First-principles data

- Ta2La5O12 in C2/m, monoclinic: DFT-r2SCAN net magnetic moment 0.0 μB per atom
- quaternary Heusler AlCoFeTi, (331) surface plane, spin polarization neglected: r2SCAN+rVV10 (remark: may be polar) surface energy 3.6 J/m²
- SnNiHf10Sb4 in I422, tetragonal: DFT-r2SCAN states at the Fermi level 0.61 per eV per atom
- K2SiO3 in P21/c: DFT-r2SCAN volume 17 Å³ per atom [measured: volume 16.80 Å³/atom (diffraction)]